DFT results

Q: What does PET-OMat-S (machine-learned potential) give for tetragonal Sc2InAlN4 (P4mm, no. 99) (+2.25% biaxial strain parallel to (001), zero out-of-plane strain)?
A: The strain energy E_s is 14.21 meV/atom and the average in-plane stress (σ_xx + σ_yy)/2 (tensile > 0) is 8.418 GPa.

Task: estimate the r2SCAN + SOC result for hole carriers in cubic TaRuAs (F-43m, no. 216) (remark: The undoped crystal's own electrons and holes change the coefficient by 10 μV/K or more up to 10¹⁹ per cm³ at 900 K, and the second set's often at heavier doping and lower temperature too. Those values hang on the gap, and on giving electrons and holes the same relaxation time. r2SCAN usually makes a gap too narrow. HSE06 gives these bands a gap of 1.32 eV).
Answer: highest power factor normalised by the relaxation time at room temperature 23 ×10¹⁰ W/(m K² s), highest power factor normalised by the relaxation time at 600 K 70 ×10¹⁰ W/(m K² s) and highest power factor normalised by the relaxation time at 900 K 120 ×10¹⁰ W/(m K² s)

Task: estimate the PBEsol result for tetragonal KTiF2Cl2 (P4/mmm, no. 123).
Answer: S-wave velocity of the polycrystalline material 3.094 km/s and Debye temperature (elastic) 374.6 K

Q: What does r2SCAN with HSE06 band edges give for a H interstitial in orthorhombic Mg2ZnSeS2 (Cmc2_1, no. 36) (in the growth environment that most promotes this defect)?
A: The E_form (E_F at midgap) is 1.94 eV.

Task: estimate the vdW-DF2 result for FeB-type YNi (Pnma).
Answer: volume 21.3 Å³ per atom
When it is measured, the volume is 20.34 Å³/atom (diffraction).

Task: estimate the r2SCAN+rVV10 result for LaBi(100) grown on CdP2(100).
Answer: minimum interfacial distance 2.93 angstrom and interface dipole Δ -0.27 eV

Task: estimate the r2SCAN result for the (100) facet of monoclinic CeSm2Ru2 (C2/c, no. 15).
Answer: surface energy 1.26 J/m^2

Q: What does r2SCAN+DMFT at 600 K with no U on the anions give for trigonal Ni11GaGe4Si2O24 (P-3m1, no. 164) (double counting: following, bands: r2scan, kelvin: 600, wavelength: 5000)?
A: The E_g from paramagnetic DMFT optics is 0.0 eV, the reflectivity at 5000 nm (DMFT) is 71 %, the optical absorption coefficient α at λ = 5000 nm (DMFT) is 16.8 per μm, the DMFT optical conductivity integrated up to 0.5 eV, normalized to the band-structure value is 21 %, the flat-surface solar absorptivity calculated by DMFT is 84 % and the DMFT-calculated visible light transmission (VLT) through a 10 nm metal layer is 95 %.

Task: estimate the r2SCAN + SOC result for MgPtO3 (R3c) (remark: The undoped crystal's own electrons and holes change the coefficient by 10 μV/K or more up to 10¹⁸ per cm³ at 900 K, and the second set's often at heavier doping and lower temperature too. Those values hang on the gap, and on giving electrons and holes the same relaxation time. r2SCAN usually makes a gap too narrow. HSE06 gives these bands a gap of 2.71 eV).
Answer: relaxation-time-normalized electrical conductivity of the undoped crystal at 900 K 0.0022 ×10¹⁸ per Ω m s

Q: What does r2SCAN give for chalcopyrite ZnGeAs2 (I-42d, no. 122)?
A: The Fröhlich effective mass for holes is 0.22 m_e and the Fröhlich-model mass m* of conduction electrons is 0.042 m_e.

Task: estimate the HSE06 result for tetragonal Mg14CdZnO16 (P4/mmm, no. 123).
Answer: formation energy per atom -2.57 eV per atom

Task: estimate the r2SCAN result for the (110) surface of LiHf3N4 (Pm-3m).
Answer: surface energy 1.82 J/m^2

Task: estimate the r2SCAN result for tetragonal Ti4Pd4Au (I4/mmm, no. 139) (remark: metallic, and in good metals electrons carry most of the heat).
Answer: bulk-to-shear modulus ratio 3.47, longitudinal elastic wave velocity (v_l) 4.89 km/s, shear-wave speed c_s 2.23 km/s, v_m 2.52 km/s, T_D 299 K and minimum lattice contribution to the thermal conductivity 0.83 W/m·K

Task: estimate the r2SCAN result for α-LiAlO2 (R-3m).
Answer: Al–O nearest-neighbor distance 1.91 angstrom and Li–O nearest-neighbor distance 2.10 angstrom

Q: What does HSE06 give for monoclinic Ca2ScNbO6 (P2_1/c, no. 14)?
A: The theoretical E_g (direct) is 4.91 eV.

Task: estimate the HSE06 result for Ti2Ir (I4/mcm).
Answer: lowest Γ-point phonon frequency excluding acoustic modes (imaginary reported as negative) 122.4 cm⁻¹